DFT results

| formula | symmetry | system | measured | theory | remark | result |
|---|---|---|---|---|---|---|
| Sc4PS3 | Pm-3m | - | - | PET-OMAD-S (machine-learned potential) | - | linear CTE α_avg (300 K) 9.028 ×10⁻⁶ K⁻¹; mean Gruneisen parameter ⟨γ⟩ (300 K) 1.352; heat capacity at constant pressure (300 K) 178.88 J/(mol K); entropy S at T = 298.15 K 192.24 J/(mol K) |
| B1 titanium(IV) carbide (TiC) | - | - | linear thermal expansion coefficient 7.4 10⁻⁶/K (fcc), heat capacity 33 J/(mol K), standard entropy 24.27 J/(mol K) (298 K) | PET-OMAD-S (machine-learned potential) | - | linear CTE α_avg (300 K) 4.208 ×10⁻⁶ K⁻¹; mean Gruneisen parameter ⟨γ⟩ (300 K) 1.195; heat capacity at constant pressure (300 K) 35.02 J/(mol K); entropy S at T = 298.15 K 25.94 J/(mol K) |
| ordered Si0.5Ge0.5O2 | C2221 | - | - | PET-OMAD-S (machine-learned potential) | - | linear CTE α_avg (300 K) 13.92 ×10⁻⁶ K⁻¹; mean Gruneisen parameter ⟨γ⟩ (300 K) 0.362; heat capacity at constant pressure (300 K) 49.71 J/(mol K); entropy S at T = 298.15 K 53.31 J/(mol K) |
| chalcopyrite magnesium silicon arsenide (MgSiAs2) | I-42d | - | - | GGA-PBEsol | - | linear CTE α_avg (300 K) 2.856 ×10⁻⁶ K⁻¹; mean Gruneisen parameter ⟨γ⟩ (300 K) 0.334; heat capacity at constant pressure (300 K) 89.12 J/(mol K); entropy S at T = 298.15 K 118.96 J/(mol K) |
| hafnium monosilicide (HfSi) | Fm-3m | - | - | GGA-PBEsol | - | linear CTE α_avg (300 K) 6.932 ×10⁻⁶ K⁻¹; mean Gruneisen parameter ⟨γ⟩ (300 K) 1.329; heat capacity at constant pressure (300 K) 45.10 J/(mol K); entropy S at T = 298.15 K 58.34 J/(mol K) |
| α-titanium (Ti) | P63/mmc | - | linear thermal expansion coefficient 8.2 10⁻⁶/K (hexagonal), Grüneisen parameter 1.15 (295 K, from tabulated expansion), heat capacity 25.02 J/(mol K) (298.15 K), standard entropy 30.63 J/(mol K) (α, 298 K) | PET-OMAD-S (machine-learned potential) | - | linear CTE α_avg (300 K) 1.789 ×10⁻⁶ K⁻¹; mean Gruneisen parameter ⟨γ⟩ (300 K) 0.252; heat capacity at constant pressure (300 K) 23.31 J/(mol K); entropy S at T = 298.15 K 30.35 J/(mol K) |
| B2 CoGa | Pm-3m | at 9 GPa | - | PET-OMAD-S (machine-learned potential) | - | linear CTE α_avg (300 K) 10.54 ×10⁻⁶ K⁻¹; mean Gruneisen parameter ⟨γ⟩ (300 K) 2.059; heat capacity at constant pressure (300 K) 46.54 J/(mol K); entropy S at T = 298.15 K 54.08 J/(mol K) |
| antifluorite dimagnesium germanide (Mg2Ge) | Fm-3m | - | linear thermal expansion coefficient 15 10⁻⁶/K (300 K, quoted from Chung et al.), Grüneisen parameter 1.38 (high-temperature value, thermal expansion), heat capacity 16.62 cal/(mol K) (298 K), standard entropy 20.67 cal/(mol K) (298 K) | r²SCAN | - | linear CTE α_avg (300 K) 14.29 ×10⁻⁶ K⁻¹; mean Gruneisen parameter ⟨γ⟩ (300 K) 1.359; heat capacity at constant pressure (300 K) 70.20 J/(mol K); entropy S at T = 298.15 K 86.22 J/(mol K) |
| PdAl2 | Fm-3m | - | - | r²SCAN | - | linear CTE α_avg (300 K) 9.512 ×10⁻⁶ K⁻¹; mean Gruneisen parameter ⟨γ⟩ (300 K) 1.550; heat capacity at constant pressure (300 K) 70.02 J/(mol K); entropy S at T = 298.15 K 85.95 J/(mol K) |
| B2 TiRu | Pm-3m | - | - | GGA-PBEsol | - | linear CTE α_avg (300 K) 6.377 ×10⁻⁶ K⁻¹; mean Gruneisen parameter ⟨γ⟩ (300 K) 1.672; heat capacity at constant pressure (300 K) 46.16 J/(mol K); entropy S at T = 298.15 K 52.36 J/(mol K) |
| ordered Al0.5In0.5N | P-4m2 | - | - | r²SCAN | - | linear CTE α_avg (300 K) 3.475 ×10⁻⁶ K⁻¹; mean Gruneisen parameter ⟨γ⟩ (300 K) 0.804; heat capacity at constant pressure (300 K) 34.76 J/(mol K); entropy S at T = 298.15 K 31.72 J/(mol K) |
| Mg4Cu4Sn3Sb | P-43m | - | - | GGA-PBEsol | - | linear CTE α_avg (300 K) 15.60 ×10⁻⁶ K⁻¹; mean Gruneisen parameter ⟨γ⟩ (300 K) 1.684; heat capacity at constant pressure (300 K) 292.4 J/(mol K); entropy S at T = 298.15 K 410.4 J/(mol K) |
| SiC3 | P31m | - | - | r²SCAN | - | linear CTE α_avg (300 K) 1.949 ×10⁻⁶ K⁻¹; mean Gruneisen parameter ⟨γ⟩ (300 K) 0.771; heat capacity at constant pressure (300 K) 43.36 J/(mol K); entropy S at T = 298.15 K 22.820 J/(mol K) |
| tetragonal silver indium disulfide (AgInS2) | - | - | - | GGA-PBEsol | - | linear CTE α_avg (300 K) 2.919 ×10⁻⁶ K⁻¹; mean Gruneisen parameter ⟨γ⟩ (300 K) 0.344; heat capacity at constant pressure (300 K) 92.56 J/(mol K); entropy S at T = 298.15 K 150.44 J/(mol K) |
| CuTlSe2 | I-42d | - | standard entropy 176.1 J/(mol K) (298 K, EMF) | PET-OMAD-S (machine-learned potential) | - | linear CTE α_avg (300 K) 8.856 ×10⁻⁶ K⁻¹; mean Gruneisen parameter ⟨γ⟩ (300 K) 0.918; heat capacity at constant pressure (300 K) 97.04 J/(mol K); entropy S at T = 298.15 K 172.52 J/(mol K) |
| ilmenite-type MgSnO3 | R-3 | - | - | PET-OMAD-S (machine-learned potential) | - | linear CTE α_avg (300 K) 7.779 ×10⁻⁶ K⁻¹; mean Gruneisen parameter ⟨γ⟩ (300 K) 1.223; heat capacity at constant pressure (300 K) 95.85 J/(mol K); entropy S at T = 298.15 K 84.65 J/(mol K) |
| pyrite-type osmium diselenide (OsSe2) | - | - | - | r²SCAN | - | linear CTE α_avg (300 K) 6.557 ×10⁻⁶ K⁻¹; mean Gruneisen parameter ⟨γ⟩ (300 K) 1.591; heat capacity at constant pressure (300 K) 69.78 J/(mol K); entropy S at T = 298.15 K 84.66 J/(mol K) |
| GaAlSb2 | I-42d | - | - | r²SCAN | doubtful: differences from other cells or methods may come from unequal k-meshes, smearings or other settings | linear CTE α_avg (300 K) 5.223 ×10⁻⁶ K⁻¹; mean Gruneisen parameter ⟨γ⟩ (300 K) 0.648; entropy S at T = 298.15 K 140.52 J/(mol K) |
| fcc calcium metal (Ca) | Fm-3m | - | linear thermal expansion coefficient 22.3 10⁻⁶/K (273 to 673 K), Grüneisen parameter 1.14 (fcc), heat capacity 25 J/(mol K) (fcc, 298 K), standard entropy 41.6 J/(mol K) (fcc, 298 K) | GGA-PBEsol | - | linear CTE α_avg (300 K) 20.04 ×10⁻⁶ K⁻¹; mean Gruneisen parameter ⟨γ⟩ (300 K) 1.052; heat capacity at constant pressure (300 K) 25.60 J/(mol K); entropy S at T = 298.15 K 42.30 J/(mol K) |
| indium orthoniobate (InNbO4) | C2/m | - | - | r²SCAN | - | linear CTE α_avg (300 K) 2.360 ×10⁻⁶ K⁻¹; mean Gruneisen parameter ⟨γ⟩ (300 K) 0.529; heat capacity at constant pressure (300 K) 114.66 J/(mol K); entropy S at T = 298.15 K 121.50 J/(mol K) |
| Co3RhSi8 | Pm-3m | - | - | r²SCAN | - | linear CTE α_avg (300 K) 8.014 ×10⁻⁶ K⁻¹; mean Gruneisen parameter ⟨γ⟩ (300 K) 1.737; heat capacity at constant pressure (300 K) 260.3 J/(mol K); entropy S at T = 298.15 K 257.0 J/(mol K) |
| tantalum diarsenide (TaAs2) | P-1 | - | - | r²SCAN | - | linear CTE α_avg (300 K) 6.710 ×10⁻⁶ K⁻¹; mean Gruneisen parameter ⟨γ⟩ (300 K) 1.345; heat capacity at constant pressure (300 K) 70.56 J/(mol K); entropy S at T = 298.15 K 91.20 J/(mol K) |
| Ru4Al3Ge | Im-3m | - | - | PET-OMAD-S (machine-learned potential) | - | linear CTE α_avg (300 K) 9.192 ×10⁻⁶ K⁻¹; mean Gruneisen parameter ⟨γ⟩ (300 K) 2.047; heat capacity at constant pressure (300 K) 182.72 J/(mol K); entropy S at T = 298.15 K 211.36 J/(mol K) |
| HfTi2Ir9 | P-3m1 | - | - | r²SCAN | - | linear CTE α_avg (300 K) 6.734 ×10⁻⁶ K⁻¹; mean Gruneisen parameter ⟨γ⟩ (300 K) 2.322; heat capacity at constant pressure (300 K) 294.6 J/(mol K); entropy S at T = 298.15 K 411.6 J/(mol K) |